Computed values

chalcopyrite cadmium silicon diarsenide / AFQMC on cohesion (with the RPA's size correction) / AFQMC cohesive energy 3.12 eV/atom / ratio of the correlation contribution to the total cohesive energy 52.6 %
P63/mcm Y5Ge3(10-10) on R-3c AlF3(11-20) / r2SCAN+rVV10 with HSE06 band edges (remark: this method failed a lab check: a barrier's change between two metals on one substrate) / n-type SBH 2.42 eV / p-type SBH 8.32 eV
rock-salt ScSe (space group Fm-3m) / hybrid DFT (HSE06) / DOS within ~0.4 eV of EF 0.495 states/eV per atom
Br1 F2 Na1 (space group #166) / PBE0 / calculated bandgap 3.97 eV
F7 Fe6 O5 (space group #5) / r2SCAN+U / absolute difference between majority- and minority-spin VBM energies 0.84 eV / fully spin-polarised energy range at the bottom of the conduction band 0.07 eV
ZnRh2SnO6 (space group C2/m) / r2SCAN+rVV10 / volume 11.4 Å³ per atom
(20-1)-oriented Ca3 Mg1 Ni2 surface (space group #12), terminated by half a plane of Ca, with CaNi beneath / r2SCAN+rVV10 / electron work function 2.63 eV
Pu1 Ru2 Yb1 (space group #166) / DFT (r2SCAN) / real permittivity ε′ at 633 nm 6.1 / imaginary permittivity ε″ at 633 nm 21
O5 Sb5 Tb9 (space group #85) / DFT (r2SCAN) / per-atom electron population of the occupied Tb(5d) states 1.8 / occupied Tb 5d band centre relative to EF -4.13 eV / per-atom electron population of the occupied Sb(5s) states 1.5 / occupied Sb 5s band centre relative to EF -9.92 eV / per-atom electron population of the occupied Sb(5p) states 3.9 / occupied Sb 5p band centre relative to EF -2.95 eV
Ti3VRu4 (space group Im-3m) / DFT (PBEsol) / B0 244 GPa
Ca1 Mo4 O16 U1 (space group #13) / hybrid DFT (HSE06) / calculated E_gap with SO coupling 3.72 eV
As3 Au1 Ba2 (space group #69) / hybrid DFT (HSE06) / calculated bandgap 0.00 eV
Ba2 Ni1 (space group #136) / DFT (r2SCAN) / per-atom electron population of the occupied Ba(5p) states 6.0 / occupied Ba 5p band centre relative to EF -14.06 eV / per-atom electron population of the occupied Ni(3d) states 9.2 / occupied Ni 3d band centre relative to EF -1.26 eV
Ti2Ta4Nb5 (space group P-1) / DFT (r2SCAN) / 44 component of the elastic stiffness tensor in Voigt notation 44.4 GPa / 55 component of the elastic stiffness tensor in Voigt notation 43.4 GPa / 66 component of the elastic stiffness tensor in Voigt notation 42.5 GPa / 14 component of the elastic stiffness tensor in Voigt notation 8.7 GPa / 15 component of the elastic stiffness tensor in Voigt notation 0.5 GPa / 16 component of the elastic stiffness tensor in Voigt notation -1.4 GPa
non-crystalline Hf0.57Al0.43O1.785 / r2SCAN+rVV10 (remark: a learned potential made the glass) / 300 K min. thermal conductivity (Cahill-Pohl) 1.1 W/(m·K) / high-T Cahill-Watson-Pohl minimum thermal conductivity 1.2 W/(m·K) / longitudinal wave velocity 5.46 km s⁻¹ / transverse sound velocity 2.82 km s⁻¹
Mo3 V4 W1 (space group #47) / DFT (r2SCAN) / λ_dip (reflectance) 410 nm / dip reflectivity R_dip 54 %
Co1 In5 Y1 (space group #123) / DFT (r2SCAN) / a 4.549 angstrom / lattice constant c 7.455 angstrom / crystal density 7.769 g/cm^3 / mean nearest-neighbour distance 2.840 angstrom / shortest bond length from Y to its first coordination sphere 3.217 angstrom / maximum distance from Y to its first-shell neighbors 3.231 angstrom; vs experimental value: a = 4.551, c = 7.433 Å
(211)-oriented Ac4 Si3 surface (space group #220) / DFT (r2SCAN) / surface formation energy 0.88 J m-2
Bi1 O28 Si8 Ti7 (space group #5) / hybrid DFT (HSE06) / calculated bandgap 2.89 eV
Al4AsSb3 (space group P-4m2) / SCAN / direction-averaged hole mass mh (harmonic mean) 0.202 m_0
Mn2 S1 Se2 (space group #166) / rVV10 / elastic constant C44 13.97 GPa / Poisson's ratio νH in the Hill approximation 0.260
Al1 Ca5 Zn2 (space group #140) / DFT (r2SCAN) (remark: metallic, and in good metals electrons carry most of the heat) / bulk-to-shear modulus ratio 1.96 / longitudinal sound velocity vL 4.58 km s⁻¹ / transverse wave speed cT 2.52 km s⁻¹ / average elastic wave velocity vm 2.81 km s⁻¹ / Debye characteristic temperature 270 K / minimum lattice thermal conductivity κ_min 0.56 W/(m·K)
C9H8MgN2O6 (space group Cc) / r2SCAN+rVV10 / mean N Bader volume 14.6 Å^3 / mean H Bader volume 3.6 Å^3 / mean Mg Bader volume 4.7 Å^3 / mean C Bader volume 8.5 Å^3 / mean O Bader volume 16.9 Å^3
Ag2 S2 Sn1 Te1 (space group #44) / HSE06 with spin–orbit coupling / Seebeck tensor component Saa at 600 K without doping -266 μV K⁻¹ / Seebeck tensor component Saa at 900 K without doping -232 μV K⁻¹ / undoped b-axis Seebeck coefficient at 600 K -787 μV K⁻¹ / undoped b-axis Seebeck coefficient at 900 K -512 μV K⁻¹ / intrinsic Seebeck coefficient along the c axis at 600 K -482 μV K⁻¹ / intrinsic Seebeck coefficient along the c axis at 900 K -305 μV K⁻¹